Calculated properties

Formula	Symmetry	System	measured	Method	Remark	Result
Sr2MgBiSb	Cmc21, no. 36	-	-	r²SCAN and r²SCAN+rVV10	signs depend on the cell's orientation	ionic Pockels tensor component r23^ion 1.43 pm/V; ionic Pockels tensor component r42^ion 0.45 pm/V; ionic Pockels tensor component r33^ion 0.24 pm/V; ionic Pockels tensor component r13^ion 1.03 pm/V; ionic Pockels tensor component r51^ion -0.09 pm/V
ZrSiS	P4/nmm	-	density 4.96 g/cm³ (tetragonal, calculated from X-ray cell), bulk modulus 141 GPa (tetragonal PbFCl-type, high-pressure synchrotron XRD)	r²SCAN	-	shear modulus G 94.1 GPa; Young's modulus E 228 GPa; Poisson coefficient 0.21; crystal density 4.90 g/cm^3; inverse volume compressibility 132 GPa; universal elastic anisotropy (AU) 0.26
Sc4RhZn2Al	R-3m, no. 166	-	-	r²SCAN	-	interband contribution to ε2 at 0.5 eV 70; interband contribution to ε2 at 0.75 eV 41; interband contribution to ε2 at 1 eV 29; interband contribution to ε2 at 1.25 eV 20; interband contribution to ε2 at 1.5 eV 20; interband contribution to ε2 at 2 eV 16
Mo2As3P	Cm, no. 8	-	-	r²SCAN	-	unscreened plasma frequency 2.59 eV; Fermi-surface rms average of vF 4.05 ×10⁵ m/s; ρλ 31.2 ×10⁻¹⁶ Ω m²; minimum unscreened plasma frequency 1.79 eV; max. plasma freq. 3.59 eV; ρλ along the most favorable axis 17.4 ×10⁻¹⁶ Ω m²
Hf3V5Zn2	Amm2, no. 38	-	-	PBEsol+DMFT	-	largest long-lived d-shell local moment in the paramagnetic state 1.390 Bohr magnetons; maximum equal-time d-shell moment 2.285 Bohr magnetons; quasiparticle mass renormalization 1.724
monoclinic gallium oxide	-	vacancy–N complex (Va_Ga–N_O)	-	r²SCAN	N_O–v_Ga(-4) may not be converged; N_O–v_Ga can rearrange into a lower defect; v_Ga can rearrange into a lower defect	pair binding energy for N_O^-1 + Va_Ga^-3 ⇌ (N_O-Va_Ga)^-4 (positive means attraction) -1.20 eV
Mg3PdGa2Al3	P31m, no. 157	-	-	r²SCAN	-	a-axis lattice constant 6.825 Å; c lattice constant 3.939 Å
Ce2MgN2Se2	C2/m, no. 12	-	-	r²SCAN	-	Se 4p orbital occupancy per atom 4.8; occupied Se 4p band center relative to the valence band maximum -2.03 eV
AgCuAs2Se4	Fmm2, no. 42	-	-	r²SCAN+rVV10	-	bulk resistivity times mean free path along the axis where the product is largest 146 ×10⁻¹⁶ Ω m²
Cs2RbCaF5	Immm	-	-	r²SCAN	-	ΔE_hull 49 meV atom⁻¹; cohesive energy (E_coh) 4.26 eV atom⁻¹; crystal density 4.01 g/cm^3
cubic CuCl(100)/orthorhombic Bi2SiO5(100)	-	-	-	r²SCAN+rVV10	-	shortest distance across the interface 1.95 Å; interfacial dipole energy 1.21 eV
In5GaBi2	Pbam, no. 55	-	-	r²SCAN+rVV10	-	density of states at the Fermi level with spin-orbit coupling 0.48 per eV per atom